| compound | space group | system | functional | remark | result | expt. |
|---|---|---|---|---|---|---|
| CsRh2As2 | I4/mmm | - | GGA-PBEsol | - | heat of formation -0.62 eV atom⁻¹ | - |
| GaScAl2N4 | R-3m | - | GGA-PBEsol | without LO-TO splitting | highest Γ-point phonon frequency 758 1/cm | - |
| palladosilicide (dipalladium silicide) | - | - | r²SCAN | - | total solar absorptance of a smooth, flat surface 46 %; localized surface plasmon resonance quality factor −ε_1/ε_2 at 633 nm 0.00; R at 633 nm 51 %; visible light transmittance of a film 10 nm thick 21 %; polarization-dependent reflectance difference (633 nm) 7 points; average interband ε_2 from 800 to 2500 nm 18.5 | - |
| InAl3Sb4 | R3m | - | PET-OMAD-S (machine-learned potential) | - | elastic stiffness coefficient c44 22.46 GPa; polycrystalline Poisson's ratio ν (Hill average) 0.271; hardness (Vickers, empirical estimate) 3.969 GPa; polycrystalline P-wave velocity 4.238 km/s; polycrystalline transverse sound velocity 2.374 km/s; Θ_D (elastic) 252.1 K | - |
| RbYCdSe3 | Cmcm | - | r2SCAN with independent particles and HSE06's gap, where absorption reaches 1 per μm | - | optical absorption edge taken at α = 1 μm⁻¹ 3.10 eV | - |
| half-Heusler lithium zinc nitride | - | at 5 GPa | HSE03 | - | theoretical direct gap E_g,dir 1.944 eV | LiZnN (F-43m) at ambient pressure: band gap = 1.98 eV (photoacoustic spectroscopy) |
| Li2MnO3 | Fddd | - | r2SCAN+U | - | maximum on-site magnetic moment 2.62 μ_B; magnetisation μ_0M 0.71 T; energy by which FM order is favored over the best competing order 3 meV per magnetic atom | Li2MnO3 (monoclinic layered honeycomb, C2/m): ordered moment = 2.29 μB (single crystal, for Mn, 10 K, single-crystal neutron diffraction) |
| Zn-doped CuInSe2 (10^18 cm⁻³) grown at 600 °C with an anion share of 0.9 and a Cu share of 1 | - | - | r2SCAN | - | log10 of the hole concentration in cm⁻³ 20.93; acceptor level above the valence band maximum 0.0386 eV; solute supersaturation Δμ -0.591 eV | - |
| MnAu2 | I4/mmm | - | GGA-PBE | - | theoretical bandgap energy 0.00 eV | - |
| TiH2 | P63mc | - | r²SCAN | - | atomic volume 7.3 A^3/atom | TiH2 (Fm-3m): volume = 7.25 Å³/atom (diffraction) |
| CaCu3Ga2Ru2O12 | C2/m | - | r²SCAN | - | D_calc 6.35 g/cm³; decomposition energy (negative if stable) 7 meV per atom; cohesive energy (E_coh) 4.80 eV atom⁻¹ | - |
| Al3Co(1 1 1) slab | Pm-3m | 6.5 Å film | SevenNet-0 (machine-learned potential) | - | surface energy σ 0.63 J/m2 | - |
| SrNb2O3(PO4)2 | R32 | - | r2SCAN, harmonic | - | lowest optical phonon frequency ω_opt(Γ) in r2SCAN (< 0 if imaginary) -7 1/cm; frequency of the top phonon branch at Γ at the r2SCAN level, ignoring LO-TO splitting 1200 1/cm; r2SCAN frequency of the softest cell-doubling mode (imaginary shown as negative) 33 1/cm; maximum phonon frequency (r2SCAN) 1215 1/cm | - |
| Cu3MnO4 | Pmma | - | r²SCAN | - | maximum altermagnetic spin splitting 0.10 eV; avg. altermagnetic splitting ΔE_avg 0.017 eV; energy by which the lowest altermagnetic ordering is favored over its best non-AM competitor 0.2 meV per magnetic atom | - |
| zinc-blende aluminium phosphide | F-43m | -3% biaxial strain in the (001) plane | HSE06 | - | theoretical bandgap energy 2.03 eV | unstrained AlP (F-43m): band gap = 2.5 eV |
| Li4SnSb3 | P4/mmm | - | r2SCAN+rVV10 | - | heat of formation -0.43 eV atom⁻¹ | - |
| Ni3MnO4 | Pm-3m | - | r2SCAN linear response, mean field | - | mean-field Néel temperature T_N from linear-response theory 512 K | - |
| BaFeO4 | I41/amd | - | GGA-PBE | - | maximum on-site magnetic moment 1.14 μ_B; magnetisation μ_0M 0.00 T; energy by which FM order is favored over the best competing order -17 meV per magnetic atom | - |
| YScV2O8 | I-4m2 | - | r²SCAN | - | D_calc 4.02 g/cm³; decomposition energy (negative if stable) 17 meV per atom; cohesive energy (E_coh) 6.55 eV atom⁻¹ | - |
| Tc3As7 | Im-3m | - | PBEsol, at 300 K with vibrations | - | vibrationally corrected PBEsol equilibrium volume at 300 K 16.63 A^3/atom | - |
| InAl5N6 | P3m1 | -1.6% biaxial strain in the (0001) plane | HSE06@PBE | - | theoretical direct gap E_g,dir 2.623 eV | - |
| half-Heusler ZrRuTe | - | - | r2SCAN+rVV10 | - | electron density-of-states effective mass 0.96 m₀; minimum directional electron effective mass 0.51 m₀; effective electron mass m_n* in the direction of largest mass 0.51 m₀; energy separation to the next conduction band at the CBM 0.93 eV; valence-band DOS effective mass 3.09 m₀; smallest principal effective mass of holes 0.75 m₀ | - |
| Ba2CuAsF2 | P63/mmc | - | HSE06 | - | theoretical bandgap energy 1.54 eV | - |
| Mn3Fe2B2 | Amm2 | - | r²SCAN | - | maximum on-site magnetic moment 3.23 μ_B; magnetisation μ_0M 0.35 T; abs(P(E_F)) 30 %; energy by which FM order is favored over the best competing order -33 meV per magnetic atom | - |